First-principles data

When Li2TcCl6 (space group C2) is calculated with r2SCAN meta-GGA, the volume per atom is 22.5 A^3/atom.

When marcasite-type iron diselenide ((100) in-plane biaxial strain of -1.2%) is calculated with DFT (PBEsol), the volume per atom is 15.7 A^3/atom. Experiment gives unstrained FeSe2 (Pnnm) a volume of 16.61 Å³/atom (diffraction).

We ran r2SCAN meta-GGA on LuGaC (space group Cmcm) and found that its volume per atom is 15.0 A^3/atom.

When BaZnAl3 (space group I4mm) is calculated with r2SCAN meta-GGA, the volume per atom is 22.7 A^3/atom.

When Fe2F5·2H2O (space group Imma) is calculated with r2SCAN+U, the volume per atom is 10.4 A^3/atom. When Fe2F5·2H2O (Imma) is measured, the volume is 10.36 Å³/atom (diffraction).

When Li2BeSiS4 (space group I-42m) is calculated with r2SCAN meta-GGA, the volume per atom is 17.6 A^3/atom.

When Rb2CrO3 (space group Cmcm) is calculated with r2SCAN+U, the volume per atom is 19.9 A^3/atom.

When CdHgSe2 (space group P-4m2) is calculated with r2SCAN meta-GGA, the volume per atom is 29.3 A^3/atom.

We ran HSE06 hybrid DFT on GaAl2N3 (space group Cm) and found that its volume per atom is 10.7 A^3/atom.

We ran r2SCAN+rVV10 on CaPb2Cl6 (space group Immm) and found that its volume per atom is 26.9 A^3/atom.

We ran DFT (PBE) on niobium monophosphide (space group I41md) and found that its volume per atom is 16.0 A^3/atom.

We ran r2SCAN meta-GGA on Mn6RhGa (space group P4/mmm) and found that its volume per atom is 14.3 A^3/atom.

We ran r2SCAN meta-GGA on tetragonal MnFeAs and found that its volume per atom is 14.6 A^3/atom. In experiments on it, the volume is 14.00 Å³/atom (diffraction).

When NaCoGeO4 (space group P-6) is calculated with r2SCAN meta-GGA, the volume per atom is 9.3 A^3/atom.

We ran DFT (PBEsol) on LiGaSb (space group P63/mmc) and found that its volume per atom is 20.3 A^3/atom.

We ran r2SCAN meta-GGA on MgPtSi (space group Pnma) and found that its volume per atom is 16.0 A^3/atom.